Computed values

rhombohedral CsNbCl<sub>6</sub> (space group R-3), at a pressure of 2 GPa by PBEsol (remark: without LO-TO splitting) => ω<sub>max</sub>(Γ) 371 cm-1
tetragonal MgCuP (space group P4/nmm) by PBEsol (remark: without LO-TO splitting) => ω<sub>max</sub>(Γ) 345 cm-1
monoclinic VNi (space group P2<sub>1</sub>/m), +1.6% uniaxial deformation along [010], cell otherwise fixed by MEAM (force field) (remark: without LO-TO splitting) => ω<sub>max</sub>(Γ) 340 cm-1
tetragonal Ba<sub>2</sub>Mn<sub>3</sub>As<sub>2</sub>O<sub>2</sub> (space group I-4m2) by r2SCAN (remark: without LO-TO splitting) => ω<sub>max</sub>(Γ) 400 cm-1
LaAlSi (space group I41md) by MACE-MPA-0 (machine-learned potential) (remark: without LO-TO splitting) => ω<sub>max</sub>(Γ) 403 cm-1 [measured: highest zone-centre phonon 422 cm⁻¹ (body-centered tetragonal, LaPtGe-type, single crystal, 300 K, polarized Raman spectroscopy)]
tetragonal Co<sub>2</sub>Cu<sub>2</sub>Al (space group I4/mmm) by r2SCAN (remark: doubtful: it relaxed to a cell whose proportions differ from the given one's by over 8%; without LO-TO splitting) => ω<sub>max</sub>(Γ) 360 cm-1
monoclinic La<sub>2</sub>BeO<sub>4</sub> (space group P2<sub>1</sub>/c) by HSEsol (remark: without LO-TO splitting) => ω<sub>max</sub>(Γ) 846 cm-1
orthorhombic Cu<sub>2</sub>SiS<sub>3</sub> (space group Cmc2<sub>1</sub>) by vdW-DF (remark: without LO-TO splitting) => ω<sub>max</sub>(Γ) 511 cm-1
chalcopyrite-type ZnSnSb<sub>2</sub>, under biaxial strain of +1.2% in the (001) plane by LDA (remark: without LO-TO splitting) => ω<sub>max</sub>(Γ) 207 cm-1
InS (space group P63/mmc) by r2SCAN+rVV10 (remark: without LO-TO splitting) => ω<sub>max</sub>(Γ) 296 cm-1 [measured: InS (Pnnm): highest zone-centre phonon 317.6 cm⁻¹ (single crystal, 300 K, Raman scattering)]
hexagonal SrIn<sub>5</sub> (space group P6/mmm), +1.12% shear, axes [11-20] and [0001] by r2SCAN (remark: without LO-TO splitting) => ω<sub>max</sub>(Γ) 126 cm-1
tetragonal ZrAu<sub>2</sub>Al<sub>2</sub> (space group P4/nmm) by PET-OMat-S (machine-learned potential) (remark: without LO-TO splitting) => ω<sub>max</sub>(Γ) 393 cm-1
monoclinic YSc<sub>2</sub>GaN<sub>4</sub> (space group Pm), same cell size and shape as YIn<sub>2</sub>GaN<sub>4</sub> by SevenNet-0 (machine-learned potential) (remark: without LO-TO splitting) => ω<sub>max</sub>(Γ) 582 cm-1
cubic Ra<sub>2</sub>ZrSnO<sub>6</sub> (space group Fm-3m), under biaxial strain of +1% in the (001) plane by PBEsol (remark: without LO-TO splitting) => ω<sub>max</sub>(Γ) 717 cm-1
trigonal TaMoN<sub>2</sub> (space group P-3m1) by MACE-MPA-0 (machine-learned potential) (remark: without LO-TO splitting) => ω<sub>max</sub>(Γ) 580 cm-1
cubic TiTaNbIr (space group F-43m) by SevenNet-0 (machine-learned potential) (remark: without LO-TO splitting) => ω<sub>max</sub>(Γ) 168 cm-1
monoclinic Hf<sub>5</sub>Se<sub>3</sub>S (space group Cm) by MACE-MPA-0 (machine-learned potential) (remark: without LO-TO splitting) => ω<sub>max</sub>(Γ) 248 cm-1
spinel Mg<sub>2</sub>SiO<sub>4</sub> by r2SCAN (remark: without LO-TO splitting) => ω<sub>max</sub>(Γ) 835 cm-1 [measured: highest zone-centre phonon 834 cm⁻¹ (Raman)]
sphalerite-type CdTe by LDA (remark: without LO-TO splitting) => ω<sub>max</sub>(Γ) 154 cm-1 [measured: highest zone-centre phonon 141 cm⁻¹ (Raman scattering)]
orthorhombic ZrSi<sub>3</sub>CGe<sub>3</sub> (space group Amm2) by PET-OMAD-S (machine-learned potential) (remark: without LO-TO splitting) => ω<sub>max</sub>(Γ) 757 cm-1
tetragonal Mg<sub>2</sub>InTaN<sub>4</sub> (space group I-42m) by r2SCAN (remark: without LO-TO splitting) => ω<sub>max</sub>(Γ) 817 cm-1
trigonal SrGeTeO<sub>6</sub> (space group P-31c) by r2SCAN (remark: without LO-TO splitting) => ω<sub>max</sub>(Γ) 739 cm-1
PbCd3S4 (space group Cm), on the lattice of PbCd3Se4 by HSE06 (remark: without LO-TO splitting) => ω<sub>max</sub>(Γ) 262 cm-1
CuHg2InTe4 (space group Cm), +1.2% biaxial strain in the (010) plane by PBEsol (remark: without LO-TO splitting) => ω<sub>max</sub>(Γ) 167 cm-1